Simulation summary

With HSE06, we obtain for SnAgYS3 (C2/m) a calculated least direct gap of 1.86 eV, a calculated band gap with spin-orbit coupling of 1.48 eV and a calculated least direct gap with spin-orbit coupling of 1.83 eV.

With HSE06, we obtain for BiAsS3 (Pnma) a calculated least direct gap of 1.46 eV, a calculated band gap with spin-orbit coupling of 1.29 eV and a calculated least direct gap with spin-orbit coupling of 1.34 eV.

With HSE06, we obtain for CH3N5OZn (Pbcm) a calculated least direct gap of 4.89 eV and a calculated band gap with spin-orbit coupling of 4.89 eV.

With HSE06, we obtain for BiTeSe (C2/m) a calculated least direct gap of 0.77 eV.

Calculations on C2H7Cl2MnNO2 (C2/c) with HSE06 yield a calculated least direct gap of 5.31 eV.

With r2SCAN, we obtain for alpha-ZnP2O6 a calculated least direct gap of 5.76 eV.

Calculations on C2H4N5NaO6 (C2/c) with HSE06 yield a calculated least direct gap of 4.27 eV and a calculated band gap with spin-orbit coupling of 4.27 eV.

With HSE06, we obtain for Hf3Ca2O8 (R-3m) a calculated least direct gap of 5.97 eV and a calculated band gap with spin-orbit coupling of 5.75 eV.

With r2SCAN+U+rVV10, we obtain for CsMn4Cl9 (I41/a) a calculated least direct gap of 4.45 eV.

Calculations on Ra2MgNpO6 (Fm-3m) with r2SCAN+U yield a calculated least direct gap of 2.96 eV and a calculated band gap with spin-orbit coupling of 2.45 eV.

With r2SCAN+rVV10, we obtain for Tl2CeI6 (R-3) a calculated least direct gap of 0.92 eV and a calculated band gap with spin-orbit coupling of 0.83 eV.

Calculations on Co3U2O8 (Pnnm) with HSE06 yield a calculated least direct gap of 3.70 eV.

Calculations on Nb2UO7 (Cmcm) with HSE06 yield a calculated least direct gap of 1.68 eV.

With HSE06, we obtain for Na2CoV2O4F6·2H2O (P21/c) a calculated least direct gap of 3.49 eV.

Calculations on alpha-BiSeO3Cl with r2SCAN yield a calculated least direct gap of 4.07 eV and a calculated band gap with spin-orbit coupling of 3.36 eV.

With HSE06, we obtain for Ga2SrS4 (Fddd) a calculated least direct gap of 4.02 eV.

With HSE06, we obtain for HfNp2K2Se6 (C2/m) a calculated least direct gap of 1.65 eV.

With HSE06, we obtain for Zr(PO4)F (C2/c) a calculated least direct gap of 6.22 eV and a calculated band gap with spin-orbit coupling of 6.14 eV.

With HSE06, we obtain for Mo2ScBi3O12 (C2/c) a calculated least direct gap of 4.20 eV, a density of 6.79 g/cm³ and an energy above competing phases of -4 meV/atom.

With HSE06, we obtain for K2La2US6 (C2/m) a calculated least direct gap of 2.83 eV.

With GW (G₀W₀@r2SCAN), we obtain for BPS4 (I222) a calculated least direct gap of 4.12 eV, a quasiparticle weight at valence top of 0.78 and a quasiparticle weight at conduction bottom of 0.80. As measured, BPS4 (alloy, Ibam) has a band gap of 3.3 eV (UV-vis-NIR spectroscopy).

Calculations on CrP4 (C2/c) with B3LYP yield a calculated least direct gap of 1.78 eV.

With r2SCANh, we obtain for 7M weberite Ta2Ca2O7 a calculated least direct gap of 4.82 eV.

Calculations on PbS (Cmcm) with r2SCAN+rVV10 yield a calculated least direct gap of 1.46 eV and a calculated band gap with spin-orbit coupling of 1.05 eV. Measurements on PbS (NaCl type, Fm-3m) find a band gap of 0.42 eV (300 K, direct). Measurements on PbS (rocksalt, Fm-3m) find a smallest direct gap of 0.41 eV (300 K).

With HSE06, we obtain for C10H10CuN6O6 (P-1) a calculated least direct gap of 3.69 eV.

Calculations on Cm2Ti2O5S2 (I4/mmm) with HSE06 yield a calculated least direct gap of 1.89 eV and a calculated band gap with spin-orbit coupling of 1.77 eV.

Calculations on Bi2Cu2HfO4S2 (I4/mmm) with HSE06 yield a calculated least direct gap of 1.76 eV, a calculated band gap with spin-orbit coupling of 1.03 eV and a calculated least direct gap with spin-orbit coupling of 1.35 eV.

With r2SCAN, we obtain for CsAc2IO8 (P2/m) a calculated least direct gap of 2.81 eV and a calculated band gap with spin-orbit coupling of 2.46 eV.

With HSE06, we obtain for Co3(SeO3)3·H2O (P-1) a calculated least direct gap of 4.34 eV.

Calculations on AlKSiS4 (I-4) with HSE06 yield a calculated least direct gap of 5.10 eV and a calculated band gap with spin-orbit coupling of 4.99 eV.

With HSE06, we obtain for ErHP4O12 (P21/c) (remark: 4f levels left out) a calculated least direct gap of 7.74 eV.

Calculations on alpha-VNaO3 with PBE0 yield a calculated least direct gap of 5.84 eV. Experiment gives it a band gap of 3.1 eV (powder, 295 K, diffuse reflectance).